{"compound": "Ac2NiOsO8", "space_group": "P-1", "method": "HSE", "max abs(m) in Ni atomic spheres [Bohr magnetons]": 1.55}
{"compound": "Ba2SrSiO", "space_group": "P4/mmm", "method": "r2SCAN+rVV10", "volume-normalised absorption cross-section of a small spherical particle in water over 400–700 nm [μm²/μm³]": 17, "volume-normalised absorption cross-section of a small spherical particle in water over 700–1350 nm [μm²/μm³]": 5.6}
{"compound": "nickel(001) bonded to Sr-terminated orthorhombic perovskite-type strontium hafnate (101)", "method": "r2SCAN+rVV10", "metal–substrate distance [angstrom]": 2.25}
{"compound": "Sr3Te4O11", "space_group": "P-1", "system": "hole carriers", "method": "r2SCAN with spin–orbit coupling", "remark": "The holes are so heavy that they may hop rather than move in bands, which the calculation assumes", "absolute Seebeck coefficient S(T = 600 K) at doping level N = 1e+18 cm⁻³ [μV K⁻¹]": 762, "absolute Seebeck coefficient S(T = 600 K) at doping level N = 1e+19 cm⁻³ [μV K⁻¹]": 563, "absolute Seebeck coefficient S(T = 600 K) at doping level N = 1e+20 cm⁻³ [μV K⁻¹]": 364, "absolute Seebeck coefficient S(T = 600 K) at doping level N = 1e+21 cm⁻³ [μV K⁻¹]": 161}
{"compound": "Fe3Ni4", "space_group": "I4/mmm", "method": "r²SCAN", "average volume per atom [A^3/atom]": 11}
{"compound": "CuHg(SeO3)2", "space_group": "P21/c", "experimental value": "volume 14.51 Å³/atom (293 K, diffraction)", "method": "r²SCAN", "average volume per atom [A^3/atom]": 15}
{"compound": "BN", "system": "germanium interstitial migration, zinc-blende, +2 charge state", "method": "RPA+ on HSE06's orbitals", "remark": "this method missed its lab check", "energy barrier for migration in three dimensions [eV]": 4.94}
{"compound": "Y5Ru4Ag", "space_group": "P4/mmm", "method": "r²SCAN", "C11 [GPa]": 194, "C12 [GPa]": 56.3, "C13 [GPa]": 67.8, "C33 [GPa]": 151, "C44 [GPa]": 37.2, "C66 [GPa]": 36.6}
{"compound": "ordered Si0.5Ge0.5", "space_group": "Imm2", "system": "biaxially strained by -2.4% in the (001) plane", "method": "Tersoff (force field)", "average volume per atom [A^3/atom]": 22}
{"compound": "TiRhAu", "space_group": "C2/c", "system": "at the lattice parameters of TiRhCu", "method": "GGA-PBEsol", "lowest zone-center optical phonon frequency (negative if imaginary) [cm^-1]": 91.69}
{"compound": "CuNpBr6", "space_group": "C2", "method": "r2SCAN+U+rVV10", "energy above the hull (EAH) [meV atom⁻¹]": 33, "density [g/cm³]": 5.08}
{"compound": "FeAl2B2", "space_group": "P4/mbm", "method": "r²SCAN", "mean Fe on-site force constant [N/m]": 210, "mean Al on-site force constant [N/m]": 173, "mean B on-site force constant [N/m]": 232}
{"compound": "Ti3MnRu2O", "space_group": "Fd-3m", "system": "double counting: fixed, bands: pbesol, kelvin: 600", "method": "PBEsol+DMFT at 600 K with a fixed double counting", "magnetic-ion contribution to the states at the poorer edge of the DMFT gap (0 if there is no gap or a wide band sets it) [%]": 0.00}
{"compound": "RuIrCo3", "space_group": "Imm2", "method": "GGA-PBEsol", "a-axis length [angstrom]": 2.574, "unit cell dimension b [angstrom]": 3.542, "length of lattice vector c [angstrom]": 12.69, "density [g/cm³]": 13.49, "avg. NN distance r_NN [angstrom]": 2.500, "minimum atomic pair distance r_min [angstrom]": 2.485}
{"compound": "Ca6As2PI3", "space_group": "C2/m", "method": "r2SCAN+rVV10", "energy above the hull (EAH) [meV atom⁻¹]": 0.0, "cohesive energy (E_coh) [eV atom⁻¹]": 3.93, "density [g/cm³]": 3.70, "spin-orbit-corrected formation energy per atom [eV atom⁻¹]": -1.643}
{"compound": "ZrFe2B2", "space_group": "I4/mmm", "method": "r²SCAN", "unscreened free-carrier plasma energy ħω_p [eV]": 4.39, "minimum Drude plasma frequency over polarization directions [eV]": 3.89, "energy of the lowest plasmon mode [eV]": 20.23, "−ε_1/ε_2 at 633 nm": 0.11, "total solar absorptance of an opaque surface [%]": 40, "daylight transmittance of a 10 nm film [%]": 24}
{"compound": "Ca10V6O25", "space_group": "P-3", "method": "r²SCAN", "3d orbital population per V atom (occupied states)": 3.0, "V 3d-band center vs. VBM (occupied states) [eV]": -4.15, "2p orbital population per O atom (occupied states)": 5.0, "O 2p-band center vs. VBM (occupied states) [eV]": -2.97}
{"compound": "Ti2MoGa", "space_group": "Fm-3m", "method": "PET-OMAD-S (machine-learned potential)", "longitudinal wave velocity of the polycrystalline aggregate [km/s]": 5.546, "shear sound speed (polycrystalline) [km/s]": 2.600, "Debye temperature from elastic constants [K]": 352.0}
{"compound": "Mn2SnSe4", "space_group": "Pnma", "method": "r2SCAN+rVV10", "magnetization M [μ_B/atom]": 0.0}
{"compound": "beta-BaCu4S3", "method": "r2SCAN with spin–orbit coupling", "remark": "The undoped crystal's own electrons and holes change the coefficient by 10 μV/K or more up to 10¹⁸ per cm³ at 300 K, up to 10¹⁹ at 600 K and up to 10²⁰ at 900 K, and the second set's often at heavier doping and lower temperature too. Those values, of which some even have their sign reversed, hang on the gap, and on giving electrons and holes the same relaxation time. r2SCAN usually makes a gap too narrow. HSE06 gives these bands a gap of 0.88 eV", "intrinsic carrier concentration n_i at room temperature [per cm³]": 2.3e+17, "intrinsic carrier concentration n_i at T = 600 K [per cm³]": 4.4e+18, "intrinsic carrier concentration n_i at T = 900 K [per cm³]": 1.6e+19}
{"compound": "Mo2CrSi6", "space_group": "C222", "method": "r2SCAN shifted to the HSE06 gap", "computed optical absorption onset relative to E_g [eV]": 0.65, "energy at which direct absorption first reaches 10 per micrometre [eV]": 1.51, "direct absorption coefficient at 589 nm [per μm]": 51, "ideal PCE at 0.5 μm absorber thickness (direct transitions only) [%]": 11.1}
{"compound": "NaAu(CN3S2)2·3H2O", "space_group": "P-1", "method": "r2SCAN+rVV10", "energy above the hull (EAH) [meV atom⁻¹]": 243, "cohesive energy (E_coh) [eV atom⁻¹]": 3.98, "density [g/cm³]": 2.82, "spin-orbit-corrected formation energy per atom [eV atom⁻¹]": -0.326}
{"compound": "Fe3O4", "space_group": "Cmcm", "method": "r2SCAN+U", "NN Fe–O separation [angstrom]": 1.95}
{"compound": "ZnZrNb2O8", "space_group": "P2", "method": "r²SCAN", "remark": "signs depend on the cell's orientation", "electro-optic tensor element r52 [pm/V]": -0.17, "electro-optic tensor element r32 [pm/V]": -0.09}